DFT results

In2Al5As4Bi3 (space group R3m), -1.6% uniaxial strain along [1-100] | r²SCAN | cell parameter a: 4.252 angstrom | length of lattice vector c: 74.40 angstrom | density: 5.464 g cm⁻³ | mean NN distance: 2.560 angstrom | smallest first-neighbour distance of aluminum: 2.461 angstrom | largest Al–ligand distance in the first coordination shell: 2.731 angstrom
monoclinic YNbO4, Sc_Nb center, site fraction 1/4 | vdW-DF-cx | net μ_spin per cell: 2 Bohr magnetons | highest spin magnetic moment among all atomic sites: 0.650 Bohr magnetons
Sn5S2I6 (space group C2/m) | r²SCAN+rVV10 | mean Bader charge on tin atoms: 1.03 e | mean Bader charge on sulfur atoms: -1.01 e | mean Bader charge on iodine atoms: -0.52 e
CuCl2 (space group Pbca, orthorhombic) | r²SCAN | volume: 22 Å³ per atom [measured: CuCl2 (C2/m): volume 21.92 Å³/atom (diffraction)]